At the PET-OMAD-S (machine-learned potential) level, PtS in P42/m (+1% biaxial strain in the (100) plane) shows a volume of 17.0 Å³/atom. Experiment gives unstrained PtS (P42/mmc) a volume of 18.36 Å³/atom (diffraction).

According to DFT (r2SCAN), Cu3Mo in No. 194 (fixed MoIr3 cell) has an average nearest-neighbor distance of 2.707 angstrom and a ⟨d⟩ from the Cu site to its 12 NNs of 2.730 angstrom.